DFT results

r²SCAN run on LiSr2AgSb2 [Pmmn] finished: volume per atom = 28.3 Å³/atom
HSE run on tetragonal NaCuSnSe2 [#129] finished: volume per atom = 22.7 Å³/atom
r²SCAN run on tetragonal FeAl3 [#136] finished: volume per atom = 15.2 Å³/atom
HSE run on PbFCl-type ZrOS finished: volume per atom = 13.6 Å³/atom; vs expt.: ZrOS (P213): volume = 15.40 Å³/atom (diffraction)
GGA-PBE run on tetragonal CoCl2 [#136] finished: volume per atom = 20.0 Å³/atom; vs expt.: CoCl2 (R-3m): volume = 21.09 Å³/atom (diffraction)
r²SCAN+rVV10 run on triclinic (HF)3(NF3) [#1] finished: volume per atom = 11.2 Å³/atom
GGA-PBE run on orthorhombic CaYbTe2 [#62] finished: volume per atom = 32.3 Å³/atom
GGA-PBE run on orthorhombic EuAg [#62] finished: volume per atom = 29.3 Å³/atom; vs expt.: volume = 29.95 Å³/atom (diffraction)
r²SCAN+rVV10 run on Si3Cl4F4 [P1] finished: volume per atom = 22.2 Å³/atom
GGA-PBEsol run on rhombohedral PtAl [#166] finished: volume per atom = 14.7 Å³/atom
r²SCAN run on orthorhombic CaPtSi [#62] finished: volume per atom = 18.6 Å³/atom
GGA-PBEsol run on trigonal Sc2TiTc3 [#164] finished: volume per atom = 15.7 Å³/atom